- Zn₃In₂Se₆ (R3), selenium interstitial (Seᵢ): HSE06 charge-state transition level (+1/0) referenced to the VBM 0.58 eV, charge-state transition level (+1/0) under the CBM 1.30 eV
- CsSrYBr₆ (P-31c): r²SCAN+rVV10 shortest Y–Br distance 2.80 Å, shortest Sr–Br distance 3.03 Å, shortest Cs–Br distance 3.55 Å
- Bi₂W₃O₁₀(TeO₃)₂ (C2/c), germanium incorporated on the tellurium sublattice (GeTe): the study of a defect in HSE06 (with r²SCAN's lattice and size correction) defect acceptor ionization energy EA − EV calculated with HSE06 2.61 eV, ionisation energy of the defect's deepest level with respect to the nearer band edge (HSE06) 1.72 eV
- Hf₃Al₄C₆ (R-3m): r2SCAN Im ε_inter at ħω = 0.5 eV 11, Im ε_inter at ħω = 0.75 eV 5.0, Im ε_inter at ħω = 1 eV 8.8, Im ε_inter at ħω = 1.25 eV 12, Im ε_inter at ħω = 1.5 eV 16, Im ε_inter at ħω = 2 eV 7.2
- Lu₂CCl₂ (R-3m), at p = 4.5 GPa: r²SCAN+D3(BJ) lowest optical phonon frequency at Γ (imaginary shown as negative) 99.23 1/cm
- C14H28Eu2N4O24 (P-1): r²SCAN+rVV10 second-order elastic constant C44 13.6 GPa, second-order elastic constant C55 15.6 GPa, second-order elastic constant C66 10.1 GPa, second-order elastic constant C14 -1.4 GPa, second-order elastic constant C15 2.2 GPa, second-order elastic constant C16 -1.1 GPa
- KTmSe2 (R-3m): r²SCAN+rVV10 (remark: 4f moments left out) magnetization M 0.00 μB/atom; vs observed: saturation moment per atom 1.55 μB (in a saturating field, along c, 2 K, isothermal magnetization)
- Zn₃Ga₂Al₂ (P-1): r2SCAN spectral reflectance R(λ) at 450 nm 80 %, spectral reflectance R(λ) at 550 nm 77 %, spectral reflectance R(λ) at 633 nm 78 %, spectral reflectance R(λ) at 650 nm 79 %
- Sr3Al2P4 (C2/c), O on P's site, site 8f at 0.16 0.08 0.58, in the growth that favours it most: r²SCAN with HSE06 band edges formation energy with the Fermi level at midgap 1.06 eV
- GeOS (I212121): Meep, on r²SCAN with the gap of HSE06 ER of the wire-grid polarizer (WGP) at 193 nm 36.1 dB, wire-grid polarizer transmittance at 193 nm 29 %
- Ca3Cr2Ti3O12 (Ia-3d): r²SCAN+U magnetization M 0.07 μB/atom
- FeV₃O₈ (C2): r²SCAN+U effective valence band density of states (300 K) 1.9e+19 cm⁻³, splitting between the top valence band and the next same-spin band 0.32 eV, absolute energy difference between the majority- and minority-spin VBMs 2.63 eV
- Ti₂NiIrCu₂Al₂ (P-4m2): r2SCAN Ti 3d projected DOS at the Fermi level (states/eV per Ti atom) 1.26, Ni 3d projected DOS at the Fermi level (states/eV per Ni atom) 0.38, Ir 5d projected DOS at the Fermi level (states/eV per Ir atom) 0.51, Cu 3d projected DOS at the Fermi level (states/eV per Cu atom) 0.27, Al 3p projected DOS at the Fermi level (states/eV per Al atom) 0.38
- CoTi₂O₂(PO₄)₂(10-1) (P2₁/c), O termination above O, O, half a plane of P, O, O and Ti, from the bulk band edges: r²SCAN+U surface electron affinity 5.81 eV
- Cs2MnPu2Se6 (C2/m): r²SCAN+rVV10 modulus of the manganese nuclear quadrupole coupling e²Qq/h 3.98 MHz, frequency of the uppermost Mn NQR line 1.15 MHz
- molybdenum difluoride dioxide (Cmcm), conduction-band electrons: HSE06 + spin-orbit coupling thermopower S with 1e+18 carriers/cm³ at 900 K -746 uV/K, thermopower S with 1e+19 carriers/cm³ at 900 K -548 uV/K, thermopower S with 1e+20 carriers/cm³ at 900 K -351 uV/K, thermopower S with 1e+21 carriers/cm³ at 900 K -172 uV/K
- Au₄SnSb₃ (Pm-3m): r2SCAN B0 90 GPa
- As2SO6 (P21212), Cl on O's site, site 4c at 0.12 0.09 0.37, in the growth that favours it most: r²SCAN+rVV10 with HSE06 band edges energy of formation for net charge +1 with the electron chemical potential at the VBM -0.65 eV, energy of formation for net charge -1 with the electron chemical potential at the VBM 4.12 eV
- ordered MnCoSi₀.₅Ge₀.₅(11-20) (P-6m2), 6.0 Å thick film: LDA DOS within ~0.2 eV of EF 1.056 states/eV per atom, electron spin polarization in an energy window around EF -4.53 %, largest atomic spin magnetic moment 2.612 μ_B
- RbLiScBr₅ (C2/c): r²SCAN+rVV10 calculated minimum direct band gap 3.32 eV
- MnFeNi2 (R3m), (11-20) surface, 7.3 Å film: r2SCAN magnetization M 2.04 μB/atom
- HfZr₂PdCu₂Al₃ (Amm2): r2SCAN second-order elastic constant C44 72.6 GPa, second-order elastic constant C55 103 GPa, second-order elastic constant C66 105 GPa
- AlTi15O32 (C2): r²SCAN+U decomposition energy ΔEd (compound minus competing phases) 30 meV/atom
- ordered Ba₀.₅Sr₀.₅O₂(001) (C2/m), O termination above Ba, from the bulk band edges: r2SCAN VBM depth below vacuum 3.15 eV